{"formula": "orthorhombic lead uranate", "sg": "Pbcm", "case": "Nb dopant on a U site", "xc": "r2SCAN with HSE06 band edges", "unpaired electrons (charge 0)": 1, "unpaired electrons (charge -1)": 0.00}
{"formula": "InBr3", "sg": "C2/m", "xc": "HSE06+D3", "density [g/cm³]": 4.508, "mean distance to the nearest neighbour [Å]": 2.688, "lattice constant a [Å]": 6.791, "lattice constant b [Å]": 11.75, "lattice constant c [Å]": 6.902, "β of the conventional cell [°]": 108.5, "experimental value": "density = 4.75 g/cm³, a = 6.646, b = 11.641, c = 6.633 Å (diffraction, on the paper's own axes)"}
{"formula": "monoclinic elemental phosphorus", "sg": "C2/m", "xc": "derived from diffusion Monte Carlo on cohesion (with LDA's fixed nodes) and from the RPA on formation and cohesion (on r2SCAN's orbitals)", "shortfall of the RPA's cohesive energy [eV per atom]": 0.03}
{"formula": "triclinic CoLi4F7", "sg": "P1", "xc": "r2SCAN+U", "volume [Å³/atom]": 10.0}
{"formula": "tetragonal RuBaAs", "sg": "P4/nmm", "case": "at the lattice parameters of BaRuP", "xc": "HSE06 hybrid DFT", "lowest optical phonon at the zone centre (negative if imaginary) [cm⁻¹]": 63.54}
{"formula": "hexagonal InY2", "sg": "P-62m", "xc": "r2SCAN meta-GGA", "resistivity times mean free path along worst axis [×10⁻¹⁶ Ω m²]": 116, "spin polarisation of current [%]": 30}
{"formula": "trigonal MgSi9C9", "sg": "P3m1", "case": "(11-21)-oriented surface", "xc": "DFT (PBEsol)", "remark": "may be polar", "surface energy [J/m2]": 3.06}
{"formula": "rhombohedral ScAuO2", "sg": "R-3m", "xc": "r2SCAN, quasi-harmonic to first order", "mean linear thermal expansion at 300 K by r2SCAN [10⁻⁶/K]": 5.6, "mean linear thermal expansion from 300 to 1000 K by r2SCAN [10⁻⁶/K]": 6.9, "mean Grüneisen parameter at 300 K by r2SCAN": 0.98, "thermal pressure coefficient at 300 K by r2SCAN [MPa/K]": 2.36}
{"formula": "trigonal VSnInBr6", "sg": "P312", "xc": "r2SCAN+U+rVV10", "field gradient Vzz (In) [×10²¹ V/m²]": -1.04, "field gradient's asymmetry (In)": 0.01, "quadrupole coupling size (In) [MHz]": 19.5, "highest NQR line (In) [MHz]": 3.24, "field gradient Vzz (Sn) [×10²¹ V/m²]": 1.99, "field gradient's asymmetry (Sn)": 0.01}
{"formula": "tetragonal UFr2S4", "sg": "I4/mmm", "xc": "r2SCAN+rVV10", "electron mass (in the ab plane) [m_e]": 1.6}
{"formula": "monoclinic Zn3Te2Se", "sg": "Cc", "case": "Te self-interstitial, in the growth limit that most favours this defect", "xc": "r2SCAN+rVV10 with HSE06 band edges", "remark": "further charges may be stable", "formation energy with Fermi level in mid gap [eV]": 2.86}
{"formula": "tetragonal Pt2MgY2", "sg": "P4/mbm", "xc": "r2SCAN meta-GGA", "field gradient Vzz (Y) [×10²¹ V/m²]": 5.01, "field gradient's asymmetry (Y)": 0.57, "field gradient Vzz (Mg) [×10²¹ V/m²]": 1.49, "field gradient's asymmetry (Mg)": 0.00, "quadrupole coupling size (Mg) [MHz]": 7.16, "highest NQR line (Mg) [MHz]": 2.15}
{"formula": "Ba3Pd4As4", "sg": "Pmmm", "xc": "r2SCAN meta-GGA", "plasma frequency [eV]": 3.04, "rms Fermi velocity [×10⁵ m/s]": 5.18, "resistivity times mean free path [×10⁻¹⁶ Ω m²]": 29.3, "lowest plasma frequency [eV]": 2.65, "highest plasma frequency [eV]": 3.50, "resistivity times mean free path along best axis [×10⁻¹⁶ Ω m²]": 22.8}
{"formula": "Fm-3m SrF2(110) on Pmc21 AlInN2(100) [wurtzite (11-20)]", "xc": "r2SCAN+rVV10", "work of separation [J/m²]": 1.05, "shortest distance across [Å]": 1.78, "interface dipole [eV]": -2.60}
{"formula": "hexagonal Al2Pt3Zr", "sg": "P6_3/mmc", "case": "Ni dopant on an Al site, 1-in-12 replacement", "xc": "r2SCAN meta-GGA", "lattice constant a [Å]": 4.277, "lattice constant c [Å]": 12.15, "mean distance from the doped site to its 7 nearest neighbours [Å]": 2.654, "change in volume per atom [%]": -0.730}
{"formula": "Sr3LaMnCrO8", "sg": "Amm2", "xc": "r2SCAN+U", "electron density of states mass [m_e]": 1.3, "effective density of conduction states at 300 K [per cm³]": 3.8e+19, "distance to the next conduction band of its spin [eV]": 0.26, "distance to the conduction bottom of the other spin [eV]": 0.66, "hole mass [m_e]": 3.0, "hole density of states mass [m_e]": 3.6}